DFT results

formula & space group & system & observed & theory & remark & result \\
\hline
LaZnSbO & P4/nmm & electrons & - & r2SCAN + SOC & The undoped crystal's own electrons and holes change the coefficient by 10 μV/K or more up to 10¹⁹ per cm³ at 300 K, up to 10¹⁹ at 600 K and up to 10²⁰ at 900 K, and the second set's often at heavier doping and lower temperature too. Those values hang on the gap, and on giving electrons and holes the same relaxation time. r2SCAN can close a real gap. HSE06 gives these bands a gap of 0.36 eV & Seebeck coefficient at 300 K and a carrier concentration of 1e+18 cm⁻³ -65 uV/K; Seebeck coefficient at 300 K and a carrier concentration of 1e+19 cm⁻³ -124 uV/K; Seebeck coefficient at 300 K and a carrier concentration of 1e+20 cm⁻³ -41 uV/K \\
V5CrGa2 & I4/mmm & - & - & DFT-r2SCAN & - & average net Bader charge per V atom 0.41 e; average net Bader charge per Cr atom -0.40 e; average net Bader charge per Ga atom -0.84 e \\
YIr$_{2}$In$_{7}$ & I4/mmm, #139 & - & - & DFT-r2SCAN & - & real part of the dielectric constant at a wavelength of 633 nm -1.3; imaginary permittivity ε″ at 633 nm 20 \\
HfSe & P-6m2, #187 & - & - & DFT-r2SCAN & - & plasma energy 0.97 eV; rms electron group velocity at E$_{F}$ 3.28 ×10⁵ m/s; figure of merit ρ$_{0λ}$ 212 ×10⁻¹⁶ Ω m²; ħω_p,min 0.86 eV; maximum plasma energy ħω_p 1.16 eV; resistivity scaling figure of merit ρλ for the best axis 176 ×10⁻¹⁶ Ω m² \\
Ti$_{2}$N & P-3m1, #164 & on the lattice of Hf2N & - & HSEsol & - & softest optical mode frequency at q = 0 (negative if unstable) 200.0 cm^-1 \\
KMnScTe3 & Cmcm & - & - & r2SCAN+rVV10 & - & V/N 30.7 Å³ per atom \\
ZnSiO$_{3}$ & Pnma, #62 & - & ZnSiO3 (C2/c): volume 11.05 Å³/atom (diffraction) & DFT-r2SCAN & - & V/N 8.2 Å³ per atom \\
Ni$_{63}$Si$_{20}$B$_{17}$ glass & - & - & - & DFT-r2SCAN & a learned potential made the glass; not converged & absolute Seebeck coefficient at 300 K 3.5 uV/K \\